Simulation summary

| formula | space group | system | functional | average volume per atom [Å³/atom] | experimental value |
|---|---|---|---|---|---|
| GaAl₃AsP₂Bi | Cm, monoclinic | - | LDA | 23.1 | - |
| La2Mg4RhPd | Amm2 | - | r²SCAN | 23.4 | - |
| Ag₁₂Ti₅SnS₁₈ | C222₁, orthorhombic | - | r²SCAN+rVV10 | 19.0 | - |
| ordered AuIn₀.₅Ga₀.₅O₃ | C2/c, monoclinic | - | r²SCAN | 11.9 | - |
| ScMg₈ | I4/mmm, tetragonal | - | r²SCAN | 22.8 | - |
| LiZnBO₃ | P1̄, triclinic | - | r²SCAN | 9.8 | - |
| NbSn | P2₁3, cubic | - | WC | 19.7 | - |
| CaPdP | P-6m2 | - | r²SCAN | 19.8 | - |
| KMn6(P3O10)(P2O7)2 | P21/m | - | r²SCAN+U | 11.9 | volume = 11.82 Å³/atom (diffraction) |
| Ca6Mg2Rh | Fm-3m | - | r²SCAN | 35.0 | - |
| CdZnP4 | P41 | - | HSEsol | 21.0 | - |
| KAcSeTe | R3m | - | optB88-vdW | 37.5 | - |
| La₄SnPTe₂ | P2/m, monoclinic | - | LDA | 31.2 | - |
| K2B4O5(OH)4·H2O | P-1 | - | r²SCAN | 10.2 | volume = 10.28 Å³/atom (296 K, diffraction) |
| PtNi₃ | R3̄m, rhombohedral | - | SOGGA | 11.8 | - |
| Ba₄TbPd₃O₁₂ | C2/m, monoclinic | - | r²SCAN | 14.8 | - |
| RbLaPbF₆ | P3, trigonal | - | r²SCAN+rVV10 | 15.8 | - |
| CaAg₄P₂ | Cmmm, orthorhombic | 5 GPa | r²SCAN | 17.5 | - |
| MoPt2 | Fd-3m | - | LDA | 15.5 | MoPt2 (Immm): volume = 15.06 Å³/atom (diffraction) |
| AuIn₃P₂Te₂ | P4̄m2, tetragonal | - | HISS+SOC | 28.6 | - |
| BaCaCdAsBi | Cmc2₁, orthorhombic | - | PET-OMAD-S (machine-learned potential) | 30.6 | - |
| YbCdPb | P6̄2m, hexagonal | - | r²SCAN | 27.1 | - |
| Cu₂Au₄Zn₃ | C2/m, monoclinic | - | r²SCAN | 15.0 | - |
| Fe₃CoPdNi | P3m1, trigonal | - | PET-OMat-S (machine-learned potential) | 12.2 | - |